DFT results

Q: What does r2SCAN+rVV10 give for trigonal SrMg2Bi2 (P-3m1, trigonal) (at 600 K)?
A: The median free path of the heat carriers is 21 nm, the median group speed of heat-conducting phonon modes is 1.6 km s⁻¹ and the median heat-carrier lifetime is 13 ps.

Task: estimate the HSE06 hybrid DFT result for interstitial hydrogen next to a nitrogen antisite on the boron site (H_i–N_B) in h-BN (P63/mmc, hexagonal) (remark: some electrons of N_B–H_i(-3) may be the host's own; N_B–H_i(-3) may not be converged).
Answer: μ_spin(q = -3) 0 Bohr magnetons

Task: estimate the r2SCAN meta-GGA result for Mg2SiO4 (I-42d).
Answer: electric field gradient Vzz at Mg -1.74 ×10²¹ V/m², (Vxx − Vyy)/Vzz at the Mg site 0.31, Mg quadrupolar coupling constant CQ (absolute value) 8.36 MHz, max. NQR freq. (Mg) 2.46 MHz, electric field gradient Vzz at Si 1.05 ×10²¹ V/m² and (Vxx − Vyy)/Vzz at the Si site 0.00
Experiment gives Mg2SiO4 (Pnma) a quadrupole coupling of 4.996 MHz (for Mg, for ²⁵Mg, the larger of two sites' couplings, by nuclear magnetic resonance, on a single crystal).

Task: estimate the r2SCAN meta-GGA result for Cs2AgAuH6 (I4/mmm).
Answer: electron band mass 0.54 mₑ

Task: estimate the r2SCAN meta-GGA result for rhombohedral Na4SrSi3O9 (R32, rhombohedral).
Answer: orientationally averaged clamped-ion permittivity 2.51

Task: estimate the HSE06 hybrid DFT result for monoclinic LiNi3O4 (C2/m, monoclinic).
Answer: cell volume per atom 8.8 Å3/atom

Q: What does r2SCAN meta-GGA give for cubic Co2NbGa (Fm-3m, cubic)?
A: The centroid of the Co-projected phonon DOS is 196 1/cm, the centroid of the Nb-projected phonon DOS is 198 1/cm and the centroid of the Ga-projected phonon DOS is 184 1/cm.

Task: estimate the r2SCAN meta-GGA result for orthorhombic RhIr3 (Cmmm, orthorhombic).
Answer: average imaginary part of the interband relative permittivity (800–2500 nm) 54

Q: What does HSE06+BSE give for tetragonal LaVO4 (remark: doubtful)?
A: The ground-state direct-exciton binding energy is 1.065 eV, the first bright exciton energy EX is 3.993 eV and the index of refraction n at a wavelength of 589 nm accounting for electron-hole attraction is 2.087.

Q: What does HSE06+SOC give for hexagonal ZnMoN2 (P63mc, hexagonal)?
A: The undoped electrical conductivity over relaxation time along the a axis at 300 K is 5.8e-05 ×10¹⁸ per Ω m s, the undoped electrical conductivity over relaxation time along the a axis at 600 K is 0.030 ×10¹⁸ per Ω m s, the undoped electrical conductivity over relaxation time along the a axis at 900 K is 0.31 ×10¹⁸ per Ω m s, the relaxation-time-normalized electrical conductivity of the undoped crystal parallel to the c axis at 300 K is 9.7e-05 ×10¹⁸ per Ω m s, the relaxation-time-normalized electrical conductivity of the undoped crystal parallel to the c axis at 600 K is 0.049 ×10¹⁸ per Ω m s and the relaxation-time-normalized electrical conductivity of the undoped crystal parallel to the c axis at 900 K is 0.51 ×10¹⁸ per Ω m s.

Task: estimate the r2SCAN meta-GGA result for tetragonal VPd6In (P4/mmm, tetragonal).
Answer: V 3d orbital occupancy per atom 3.6, barycentre of the filled part of the V 3d band referenced to the Fermi energy -1.94 eV, Pd 4d orbital occupancy per atom 9.3, barycentre of the filled part of the Pd 4d band referenced to the Fermi energy -2.82 eV, In 5s orbital occupancy per atom 1.2 and barycentre of the filled part of the In 5s band referenced to the Fermi energy -5.78 eV

Q: What does r2SCAN meta-GGA give for rhombohedral Co3MnSe2S6 (R-3, rhombohedral)?
A: The magnetic moment per atom is 0.67 μB/atom.

Task: estimate the r2SCAN with HSE06 band edges result for TiSi2 on Cd2SeTe(110) (remark: this method failed a lab check: a barrier's change between two contacts on one III–V crystal; this method failed a lab check: a barrier's change between two nitrides or other such compounds on Si or Ge).
Answer: Ec − EF at the interface -0.244 eV and EF − Ev at the interface 1.34 eV

Q: What does EAM (force field) give for cubic Ti3AlCo4 (Im-3m, cubic)?
A: The cell volume per atom is 14.0 Å3/atom.

Q: What does r2SCAN meta-GGA give for orthorhombic Cu4ZnGe (Cmcm, orthorhombic)?
A: The Cu 3d orbital occupancy per atom is 9.8, the barycentre of the filled part of the Cu 3d band referenced to the Fermi energy is -3.38 eV, the Zn 3d orbital occupancy per atom is 10, the barycentre of the filled part of the Zn 3d band referenced to the Fermi energy is -7.35 eV, the Ge 4s orbital occupancy per atom is 1.6 and the barycentre of the filled part of the Ge 4s band referenced to the Fermi energy is -8.97 eV.

Task: estimate the r2SCAN meta-GGA result for the 193Ir Mössbauer spectrum of La2FeIr4P3 (P-4m2).
Answer: site-averaged isomer shift δIS (rel. to Ir metal) -0.08 mm/s

Q: What does r2SCAN+D4 give for a nanosheet of rhombohedral In2S2Se (R-3m, rhombohedral) (2 layers) (remark: doubtful: the cells may differ in a second way, such as a distortion that only some of them made, so their differences needn't come from the stated change)?
A: The cleavage energy is 0.17 J m-2.

Q: What does r2SCAN meta-GGA give for tetragonal La2AuO4 (I4/mmm, tetragonal) (remark: has imaginary modes; may be too low, without LO-TO splitting)?
A: The ω_max is 585 1/cm.

Task: estimate the r2SCAN meta-GGA result for hexagonal Mg3IrSn3 (P63/mmc, hexagonal).
Answer: unscreened intraband plasma energy 3.72 eV, minimum unscreened ħω_p over polarizations 3.06 eV, lowest plasmon energy 13.50 eV, LSPR quality factor −ε′/ε″ (λ = 633 nm) 0.41, solar absorptance of an opaque sample 34 % and luminous transmittance of a 10 nm thick film 17 %

Task: estimate the r2SCAN+rVV10 result for a-Si9H (2.199 g/cm3) (remark: a learned potential made the glass; this method failed its lab check; its conductivities tend to be low).
Answer: harmonic (Allen-Feldman) thermal conductivity at 600 K 0.703 W m⁻¹ K⁻¹

Q: What does r2SCAN+rVV10 give for orthorhombic SrCaMgSbAs (Cmc21, orthorhombic) (at 300 K)?
A: The median free path of the heat carriers is 28 nm, the median group speed of heat-conducting phonon modes is 2.3 km s⁻¹ and the median heat-carrier lifetime is 11 ps.

Q: What does PBEsol+DMFT give for monoclinic TiCoNiAl2 (Pm, monoclinic) (1 + 1 superlattice)?
A: The maximum long-time d-shell magnetic moment in the paramagnetic phase is 0.460 Bohr magnetons, the largest instantaneous d-electron local moment is 1.655 Bohr magnetons and the effective mass enhancement is 1.496.

Q: What does r2SCAN+rVV10 give for tetragonal LiGa4AlTe8 (P-42m, tetragonal)?
A: The cell volume per atom is 30.6 Å3/atom.

Task: estimate the HSE06 hybrid DFT result for orthorhombic Na2SiO3 (Cmc21, orthorhombic).
Answer: optical dielectric constant 2.27, n 1.51, Δn 0.016, sub-bandgap reflectance 0.041 and electronic dipole polarizability 5.44 Å³ per formula unit
When it is measured, the refractive index is 1.52 (298 K, solid).

Q: What does mBJ give for rhombohedral ordered Mg0.8Zn0.2O (R-3m, rhombohedral)?
A: The electron band mass is 0.49 mₑ.

Q: What does r2SCAN+SOC give for negative charge carriers (e⁻) in tetragonal Ag2MgGeTe4 (I-42m, tetragonal) (remark: The undoped crystal's own electrons and holes change the coefficient by 10 μV/K or more up to 10¹⁹ per cm³ at 600 K and up to 10²⁰ at 900 K, and the second set's often at heavier doping and lower temperature too. Those values hang on the gap, and on giving electrons and holes the same relaxation time. r2SCAN usually makes a gap too narrow. HSE06 gives these bands a gap of 0.60 eV)?
A: The S at carrier concentration 1e+18 cm⁻³ and T = 900 K is -47 μV/K, the S at carrier concentration 1e+19 cm⁻³ and T = 900 K is -131 μV/K, the S at carrier concentration 1e+20 cm⁻³ and T = 900 K is -202 μV/K and the S at carrier concentration 1e+21 cm⁻³ and T = 900 K is -87 μV/K.

Task: estimate the r2SCAN meta-GGA result for a dilute Cu solute in FeCoB (P4/mbm).
Answer: solution energy of Cu 0.37 eV, dissolution energy of copper at saturation 0.37 eV, change in supercell volume due to one Cu atom 1.8 Å3 and ΔH_sol(saturation) − ΔH_sol(elemental reference) 0.00 eV

Task: estimate the DFT-LDA result for Li2CdSTe (P3m1) (+4.5% biaxial strain in the (0001) plane).
Answer: harmonic average of the effective mass of holes over crystal directions 0.328 mₑ

Task: estimate the r2SCAN+rVV10 result for orthorhombic BiInSe (Pnma, orthorhombic).
Answer: In 5p orbital occupancy per atom 1.6, Se 4p orbital occupancy per atom 4.5 and DOS-weighted average of E − E_VBM over occupied Se 4p states -2.84 eV

Q: What does r2SCAN+U give for monoclinic NiB2O4 (C2/c, monoclinic)?
A: The shear modulus μ is 125 GPa, the Young's modulus E is 313 GPa, the Poisson coefficient is 0.25, the D_calc is 4.46 g/cm³, the bulk modulus −V(∂P/∂V) is 207 GPa and the universal elastic anisotropy (AU) is 0.39.

Task: estimate the HSE06 hybrid DFT result for Hf5Ru3 (P4/mmm) (on the lattice of Ti5Ru3).
Answer: bulk modulus B 348 GPa

Task: estimate the HSE06+SOC result for spinel MgSc2Se4 (Fd-3m).
Answer: undoped Seebeck coefficient at 900 K in the density-of-states scattering model -736 μV/K